DFT results

formula & space group & case & functional & remark & result & measured \\
\hline
SrMgCr(PO$_{4}$)$_{2}$ & #2 & - & r²SCAN+U & - & Cr rms displacement from equilibrium along a, ⟨u_a²⟩^(1/2), at 298 K 0.078 Å; √⟨u_b²⟩ of Cr at 298 K 0.078 Å; r.m.s. amplitude of thermal vibration of Cr along the c-axis at T = 298 K 0.074 Å; P rms displacement from equilibrium along a, ⟨u_a²⟩^(1/2), at 298 K 0.069 Å; √⟨u_b²⟩ of P at 298 K 0.066 Å; r.m.s. amplitude of thermal vibration of P along the c-axis at T = 298 K 0.073 Å & - \\
NiPd6Cu & P4/mmm & - & DFT (r2SCAN) & - & average QTAIM charge of Ni 0.40 e; average QTAIM charge of Pd -0.12 e; average QTAIM charge of Cu 0.30 e & - \\
BaAg8S5 & P21/m & - & DFT (r2SCAN) & - & r2SCAN gap without SOC 0.84 eV & - \\
SrCrIrP$_{2}$ & #119 & - & DFT (r2SCAN) & - & N(E$_{F}$) 0.34 per eV per atom & - \\
film of cubic GaSb(111)A on rhombohedral MoS$_{2}$(0001) & - & - & r²SCAN+rVV10 with HSE06 band edges & - & valence-band offset (film minus the substrate) 0.542 eV; conduction-band offset (film minus the substrate) -0.254 eV & - \\
K$_{2}$Mg$_{3}$Br$_{8}$ & #12 & - & r²SCAN+rVV10 & - & electron effective mass m$_{e}$* along the b direction 0.34 m_e; conduction-band effective mass along the bc-plane normal 0.36 m_e; effective electron mass in the c direction 0.37 m_e & - \\
Nb$_{2}$IrSi$_{2}$ & #12 & - & DFT (r2SCAN) & - & unscreened Drude plasma frequency ħω_p 2.51 eV; smallest principal Drude plasma energy ħω_p 2.30 eV; lowest plasmon energy 21.26 eV; solar absorptivity of the opaque material 44 %; VLT (10 nm film) 18 %; spectral width of the hyperbolic regime 0.00 eV & - \\
monolayer MoSe2 on Pt(111) & - & - & r²SCAN+rVV10 & - & energy per unit area to separate the interface into unrelaxed slabs 1.05 J/m²; sheet-to-surface distance 2.55 Å; contact work function 5.86 eV; E$_{vac}$(with sheet) − E$_{vac}$(without sheet) -1.04 eV & - \\
CaPt$_{3}$B & #187 & - & DFT (r2SCAN) & - & shortest Pt–B bond length 2.19 Å; distance between nearest calcium atoms 3.00 Å & - \\
MgV$_{4}$Co$_{5}$ & #123 & - & PBEsol+DMFT & - & largest long-lived d-shell local moment in the paramagnetic state 0.805 μB; maximum instantaneous local moment of a d shell 1.949 μB; quasiparticle mass enhancement 2.009 & - \\
Sr$_{4}$Pt$_{3}$Ge & #25 & - & DFT (r2SCAN) & - & computed energy gap including spin-orbit interaction 0.00 eV & - \\
SmK₃As₂S₈ & C2/c & - & B3LYP & 4f levels left out & computed direct band gap 3.28 eV & band gap 2.2 eV (UV/vis/NIR spectroscopy) \\
Ba4AgSe3 & Pmmm & - & r²SCAN+rVV10 & - & m(Ag) 0.04 μB & - \\
V$_{4}$SiSe$_{4}$S$_{4}$ & #216 & - & r²SCAN+U and PBEsol+U & signs depend on the cell's orientation & d$_{14}$ 2.5 pC/N; d$_{16}$ 1.0 pC/N; d$_{21}$ 1.5 pC/N; d$_{22}$ -0.2 pC/N; d$_{23}$ -0.9 pC/N; d$_{25}$ 2.9 pC/N & - \\
NaSbS2 & C2/m & - & DFT (r2SCAN) & - & energy separation ΔE to the next valence band 0.19 eV & - \\
Pd2Te3 & R-3c & - & r²SCAN+rVV10 & - & σ$_{abs}$/V for a small spherical nanoparticle in water at λ = 400–700 nm 18 μm²/μm³; σ$_{abs}$/V for a small spherical nanoparticle in water at λ = 700–1350 nm 5.4 μm²/μm³ & - \\
MoIrGe & F-43m & - & PET-MAD-S 1.6 (machine-learned potential) & without LO-TO splitting & highest phonon wavenumber at q = 0 (without LO–TO splitting) 225 1/cm & - \\
lanthanum tungsten nitride (LaWN$_{3}$) & #99 & - & DFT (r2SCAN) & - & V$_{zz}$(La) 6.53 ×10²¹ V/m²; lanthanum electric field gradient (EFG) asymmetry parameter 0.00; magnitude of the La quadrupole coupling constant 32.5 MHz; highest La NQR frequency 6.97 MHz; V$_{zz}$(W) 30.7 ×10²¹ V/m²; tungsten electric field gradient (EFG) asymmetry parameter 0.00 & - \\
MgCdGe$_{2}$P$_{4}$ & #17 & - & hybrid DFT (HSE06) & - & net spin moment 0.00 μB/atom & - \\
Rb$_{2}$KUF$_{6}$ & #14 & - & r²SCAN+U & - & depth of the other spin channel's band edge below the valence band maximum 5.93 eV; onset of opposite-spin states above the bottom of the conduction band 0.11 eV & - \\
indium disilicate (In$_{2}$Si$_{2}$O$_{7}$) & #12 & -1.6% axial strain in the [010] direction & DFT (r2SCAN) & - & maximum first-shell bond length around indium 2.254 Å; avg. transverse strain ε$_{T}$ 0.503 % & - \\
YGaH$_{6}$ & #166 & under biaxial strain of +1% in the (0001) plane & DFT (r2SCAN) & - & lattice strain perpendicular to the (0001) planes -0.430 % & - \\
RbBaSiO$_{3}$(OH) & #4 & - & DFT (r2SCAN) & - & electron effective mass at 12° from the c axis 0.44 m_e; electron effective mass m$_{e}$* along the b direction 0.49 m_e; m$_{e}$* at 12° from the (100) plane normal 0.53 m_e & - \\
MgZnW2N4 & P-3m1 & - & r²SCAN shifted to the HSE06 gap & - & computed energy difference ΔE (absorption onset minus band gap) 1.31 eV; threshold energy for direct absorption of 10 per micrometer 3.05 eV; α$_{dir}$(589 nm) 0.00 per μm; ideal solar cell efficiency for a 0.5 μm thick absorber with direct absorption only 4.0 % & - \\